PbAgLiK2O4 (Cm, monoclinic)
functional: DFT (PBEsol)
cell volume per atom: 15.4 Å³/atom

TiCaF6 (Fm-3m, cubic)
functional: DFT (r2SCAN)
B_0: 64 GPa
experimental value: bulk modulus 29 GPa (powder, 295 K, high-pressure X-ray diffraction)

BeK4As2 (R-3m, rhombohedral), electrons
functional: HSE06+SOC
S at carrier concentration 1e+18 cm⁻³ and T = 600 K: -421 μV K⁻¹
S at carrier concentration 1e+19 cm⁻³ and T = 600 K: -229 μV K⁻¹
S at carrier concentration 1e+20 cm⁻³ and T = 600 K: -79 μV K⁻¹

Pt2Si(101)/WN(10-10) stack
functional: r2SCAN+rVV10
interface separation energy: 1.31 J/m^2
shortest interfacial contact distance: 2.15 Å
work function difference (film minus the substrate): -0.11 eV

U2W (I4/mmm)
functional: PBEsol+D3(BJ)
cell volume per atom: 17.8 Å³/atom

NbYLa (P4/nmm, tetragonal)
functional: DFT (r2SCAN)
σ_abs/V for a small spherical nanoparticle in water at λ = 400–700 nm: 16 μm²/μm³
σ_abs/V for a small spherical nanoparticle in water at λ = 700–1350 nm: 4.4 μm²/μm³

InVCl3 (P63cm), (10-10) surface
functional: r2SCAN+rVV10
surface energy: 0.21 J/m^2

hexagonal SnMn3
functional: MACE-MPA-0 (machine-learned potential)
cell volume per atom: 13.9 Å³/atom
experimental value: volume 15.77 Å³/atom (diffraction)

Li8Nb2O9 (P-1), interstitial O
functional: hybrid DFT (HSE06)
(-1/-2) CTL above the VBM: 2.42 eV
(-1/-2) CTL below the CBM: 2.52 eV

MnCuNaTeSe (P3m1, trigonal), SL with (m, n) = (1, 1)
functional: DFT (PBEsol)
cell volume per atom: 22.3 Å³/atom

Ti3FeTe6 (R-3, rhombohedral)
functional: DFT (r2SCAN)
electric field gradient V_zz at Fe: -4.04 ×10²¹ V/m²
EFG asymmetry parameter η at the Fe site: 0.00
electric field gradient V_zz at Te: 9.05 ×10²¹ V/m²
EFG asymmetry parameter η at the Te site: 0.22

paramelaconite (Cu4O3)
functional: r2SCAN+D3(BJ)-ATM
DOS near E_F (about ±0.4 eV): 0.166 states/eV per atom
degree of spin polarisation around E_F: -7.71 %
largest atomic spin magnetic moment: 0.628 μB
experimental value: ordered moment 0.46 μB (for Cu, on Cu²⁺, the only magnetic site, by neutron diffraction, on a natural single crystal)

rutile PbO2
functional: DFT (r2SCAN)
average linear thermal expansion coefficient at 300 K: 4.3 ×10⁻⁶ K⁻¹
mean CLTE, 300 K to 1000 K: 5.7 ×10⁻⁶ K⁻¹
fully quasi-harmonic thermal expansion coefficient at 300 K: 4.4 ×10⁻⁶ K⁻¹
thermodynamic Gruneisen parameter (300 K): 0.71
thermal pressure coefficient at 300 K: 1.7 MPa/K
zero-point volume expansion: 0.62 % of volume
experimental value: linear thermal expansion coefficient 7.9 10⁻⁶/K (298 to 366 K)

CsSr2PaO5 (Immm)
functional: DFT (r2SCAN)
calculated minimum direct band gap with spin-orbit coupling: 3.56 eV

Sc4GeTe4 (C2/m, monoclinic), holes
functional: r2SCAN+SOC
remark: The undoped crystal's own electrons and holes change the coefficient by 10 μV/K or more up to 10²⁰ per cm³ at 300 K, up to 10²⁰ at 600 K and up to 10²⁰ at 900 K, and the second set's often at heavier doping and lower temperature too. Those values, of which some even have their sign reversed, hang on the overlap, and on giving electrons and holes the same relaxation time. r2SCAN can close a real gap. HSE06 gives these bands no gap
S at carrier concentration 1e+18 cm⁻³ and T = 300 K: -20 μV K⁻¹
S at carrier concentration 1e+19 cm⁻³ and T = 300 K: -20 μV K⁻¹
S at carrier concentration 1e+20 cm⁻³ and T = 300 K: -17 μV K⁻¹
S at carrier concentration 1e+21 cm⁻³ and T = 300 K: 16 μV K⁻¹

L11 PdAg (R-3m)
functional: DFT (r2SCAN)
B_0: 142 GPa